Computed values

Formula & Symmetry & Case & Theory & Remark & Result & lab value \\
\hline
ScPd & Pm-3m & (111) surface & r2SCAN+rVV10 & - & electron work function 3.5 eV & - \\
Y$_2$ScAlN$_4$ & #166 & - & PBEsol & - & enthalpy of formation -1.7 eV atom⁻¹ & - \\
BN & Fmm2 & - & PBE+rVV10L & - & cell volume per atom 9 A^3/atom & BN (F-43m): volume = 5.91 Å³/atom (diffraction) \\
B1 MgS & - & -3% uniaxial strain along [110] & PBEsol & - & arithmetic mean of the Voigt and Reuss shear moduli 57.41 GPa; polycrystalline Young's modulus (Hill) 140.2 GPa; energy relative to the unstrained structure 6.987 meV/atom; uniaxial stress σ (positive in tension) -4.332 GPa; Poisson's ratio ν$_H$ in the Hill approximation 0.221 & - \\
BeSiN$_2$ & #6 & - & r2SCANh & - & calculated E$_g$ (direct) 6.17 eV; density ρ 3.28 g/cc; energy relative to the most stable decomposition products 5 meV/atom & BeSiN2 (wurtzite, P63mc): density = 3.24 g/cm³ (X-ray density) \\
BaSbO$_2$Cl & #63 & - & PBE & - & density ρ 4.98 g/cc; energy relative to the most stable decomposition products -50 meV/atom; cohesive energy (E$_{coh}$) 4.55 eV atom⁻¹ & - \\
Li$_2$Ag$_2$SiSe$_4$ & #68 & - & r²SCAN & - & density ρ 4.01 g/cc; energy relative to the most stable decomposition products 33 meV/atom; cohesive energy (E$_{coh}$) 3.31 eV atom⁻¹ & - \\
CdAs & #139 & - & r2SCAN+rVV10 & - & density ρ 5.40 g/cc; cohesive energy (E$_{coh}$) 2.18 eV atom⁻¹; DOS at the Fermi level 0.097 per eV per atom & CdAs (orthorhombic, Pbca): density = 6.63 g/cm³ \\
PdPt$_3$Se$_4$ & #65 & - & HSE06 & - & calculated electronic band gap 0.5 eV & - \\
Ba$_2$CuFeO$_5$ & #26 & - & r2SCAN+U & the magnetic order is undecided & maximum magnetic moment on an individual atom 3.45 μB; volume magnetization μ$_{0M}$ 0.39 T; absolute value of the spin polarization at E$_F$ 37 %; energy advantage of parallel spin alignment over the best alternative arrangement 2 meV per magnetic atom & - \\
Mg2Si & Fm-3m & +1.5% uniaxial strain along [001] & PBEsol & - & transverse sound velocity v$_t$ of the polycrystalline aggregate 4.668 km/s; θ$_D$ from the mean sound velocity 552.8 K & unstrained Mg2Si (Fm-3m): Debye temperature = 578 K (from elastic constants, from measured elastic constants) \\
monoclinic FeSiF6 & C2, no. 5 & - & r2SCAN+U & - & calculated E$_g$ (direct) 3.63 eV & - \\
NaHF$_2$ & #166 & at 2 GPa & LDA & - & calculated lowest direct bandgap 7.261 eV & - \\
B$_2$AsSb & #160 & +1.5% uniaxial strain along [0001] & PBEsol & - & mean transverse strain ε$_{trans}$ -0.176 % & - \\
RbSnIBr2 & P4/mbm & - & G₀W₀@r2SCAN (with r2SCAN's spin-orbit coupling added) & - & smallest direct bandgap in single-shot GW (G₀W₀) with spin–orbit effects 1.31 eV; calculated difference between the direct and fundamental band gaps (G0W0+SOC) 0.00 eV & - \\
Rb$_3$CuC$_4$ & #166 & - & HSE06 & - & cell volume per atom 27 A^3/atom & - \\
PbNi(SeO3)2 & Cmc21 & - & r2SCAN+U & - & maximum magnetic moment on an individual atom 1.71 μB; volume magnetization μ$_{0M}$ 0.00 T; energy advantage of parallel spin alignment over the best alternative arrangement -2 meV per magnetic atom & - \\
900 °C-annealed ZnTe with a MgTe content of 8% and lithium doping of 10^17.65 cm⁻³ (growth conditions: 925 °C, anion share 1, 10^−2.5 bar hydrogen) & - & - & VASP (PBEsol with hybrid band edges) & - & log10 concentration at the solubility limit (at./cm³) 20.98; supersaturation of the dopant -0.770 eV & - \\
zinc-blende CdS & - & - & PBEsol & - & calculated electronic band gap 1.0 eV & band gap = 2.4 eV (sphalerite) \\
ZrNF & #166 & - & rev-vdW-DF2 & - & calculated difference between the minimum direct gap and the fundamental band gap of the freestanding monolayer 0.00 eV; isolated-layer ionization energy IE (work function if metallic) 6.33 eV; vacuum level difference across the freestanding monolayer 0.00 eV; calculated E$_g$(monolayer) − E$_g$(bulk) 0.01 eV; isolated-layer net areal moment density m/A 0 μB per nm² & - \\
Se-doped Al$_{40}$Ga$_6$In$_2$N$_{48}$ & - & - & HSE (32% exact exchange) & - & ΔE vs. unstrained binaries 30 meV per cation & - \\
β-Si$_3$N$_4$ & - & started as P63/m & PBEsol & - & lowest optical phonon frequency at Γ (imaginary shown as negative) 174.2 cm^-1; lattice thermal conductivity (κ$_{xx}$ + κ$_{yy}$ + κ$_{zz}$)/3 at room temperature 157.8 W m⁻¹ K⁻¹; κ$_{lat}$ ⊥ c at room temperature 106.2 W m⁻¹ K⁻¹; lattice contribution to the c-axis thermal conductivity at room temperature 261.0 W m⁻¹ K⁻¹; mean phonon thermal conductivity κ$_{ph}$ at room temperature, excluding phonon-isotope scattering 164.8 W m⁻¹ K⁻¹ & thermal conductivity = 29 W/(m K) (ceramic, hot-pressed sintered body), thermal conductivity = 69 W/(m K) (in the basal plane, 300 K), thermal conductivity = 180 W/(m K) (β, along c, from thermal diffusivity) \\
NbTe4I & P-1 & - & HSE06 & - & calculated electronic band gap 0.7 eV & - \\
β-OsP$_4$ & #2 & temperature: 300 & r²SCAN & - & lattice contribution to the thermal conductivity at room temperature, maximized over direction (Boltzmann equation, r2SCAN functional) 27.59 W m⁻¹ K⁻¹; average lattice thermal conductivity κ$_L$ at room temperature without isotope scattering (Boltzmann transport equation, r2SCAN) 26.62 W m⁻¹ K⁻¹; four-phonon contribution to the total scattering rate of heat-carrying phonons at room temperature (BTE, r2SCAN) 1 %; cutoff MFP giving half of the total lattice thermal conductivity at room temperature by the BTE with the r2SCAN meta-GGA 210.7 nm & - \\
Eu$_3$Pt$_7$B$_2$ & #166 & - & r²SCAN & - & density ρ 14.99 g/cc; energy relative to the most stable decomposition products -18 meV/atom; cohesive energy (E$_{coh}$) 5.82 eV atom⁻¹; DOS at the Fermi level 0.56 per eV per atom & - \\
BaAu$_2$Si$_2$ & #139 & - & r²SCAN & - & density ρ 8.82 g/cc; cohesive energy (E$_{coh}$) 4.08 eV atom⁻¹; DOS at the Fermi level 0.45 per eV per atom & - \\
TiRh$_3$B & #221 & - & r²SCAN & - & enthalpy of formation -0.6 eV atom⁻¹ & - \\
monoclinic sodium beryllium phosphate & #8 & - & HSE06 & - & magnetic moment 0.0 μB per atom & - \\
CaZnBeN$_2$ & #156 & - & r²SCAN & - & electron density-of-states effective mass 1.07 m_e; electron effective mass in the lightest direction 0.42 m_e; maximum directional electron effective mass 1.55 m_e; vertical energy gap from the conduction band edge to the next band up 1.86 eV; DOS effective mass m$_d$* for holes 1.35 m_e; smallest principal effective mass of holes 0.52 m_e & - \\
GeSnS3Se & P3m1 & - & PET-MAD-S 1.6+D3(BJ) (machine-learned potential) & - & cell volume per atom 22 A^3/atom & - \\
Fe2RhSi & R-3m & - & r²SCAN & - & maximum magnetic moment on an individual atom 2.96 μB; volume magnetization μ$_{0M}$ 1.28 T; absolute value of the spin polarization at E$_F$ 10 %; energy advantage of parallel spin alignment over the best alternative arrangement 68 meV per magnetic atom & - \\
Hg$_2$GeSe & #164 & - & r2SCAN+rVV10 & - & magnetic moment 0.0 μB per atom & - \\